First-principles data

We ran HSE06 on VRh₂Pt in P4/mmm (remark: doubtful: the average over energy may be far from the value at the Fermi level itself, and can even change the other way) and found that its density of states within about 0.2 eV of the Fermi level is 0.593 states/eV per atom.

We ran PBEsol on Ta2W3C2N3 in Amm2 (remark: doubtful: the differences between the cells may be largely numerical noise or rounding) and found that its density of states within about 0.2 eV of the Fermi level is 0.189 states/eV per atom.

When the LaRhBN(001) surface in P4/nmm (14.9 Å film) is calculated with MS0, the density of states within about 0.2 eV of the Fermi level is 0.227 states/eV per atom.

When SrMgAu₂ in P4/mmm (on the lattice of CaMgAu2) is calculated with r2SCAN, the density of states within about 0.2 eV of the Fermi level is 0.427 states/eV per atom, the Drude plasma energy (mean over directions) is 6.844 eV, the Drude plasma energy (in the basal plane) is 6.901 eV, the Drude plasma energy (along c) is 6.729 eV, the resistivity times mean free path, ρλ (mean over directions) is 10.14 10⁻¹⁶ Ω m² and the resistivity times mean free path, ρλ (in the basal plane) is 10.51 10⁻¹⁶ Ω m².

We ran PBEsol on the (100) surface of Co3Ag2Al in C2/m (16.2 Å film) (remark: doubtful: the cells may differ in a second way, such as a distortion that only some of them made, so their differences needn't come from the stated change) and found that its density of states within about 0.2 eV of the Fermi level is 0.938 states/eV per atom and its spin polarisation near the Fermi level is -62.63 %.

We ran HSE06 on Sc₂NiAs in Amm2 (-2% biaxial strain in the (001) plane) and found that its density of states within about 0.2 eV of the Fermi level is 0.364 states/eV per atom, its mean Fermi velocity is 4.215 10⁵ m/s, its energy relative to the unstrained cell is 9.773 meV/atom and its mean in-plane stress, positive in tension is -4.627 GPa.

We ran HSE06 on Ag₄InSn₂Sb in Pmm2 and found that its density of states within about 0.2 eV of the Fermi level is 0.351 states/eV per atom.

When L12 CrPt3 in Pm-3m is calculated with WC, the density of states within about 0.2 eV of the Fermi level is 1.200 states/eV per atom, the mean Fermi velocity is 3.189 10⁵ m/s, the spin polarisation near the Fermi level is 56.22 % and the largest spin moment on one atom is 2.554 μB. In experiments on it, the ordered moment is 2.88 μB (for Cr, polarized neutron diffraction).

We ran OFR2 on RhNi₂Cu₂Al₅ in P4mm (-0.5% biaxial strain in the (001) plane) and found that its density of states within about 0.2 eV of the Fermi level is 0.340 states/eV per atom.

We ran LDA on RuRhNiAl3 in P4mm and found that its density of states within about 0.2 eV of the Fermi level is 0.277 states/eV per atom.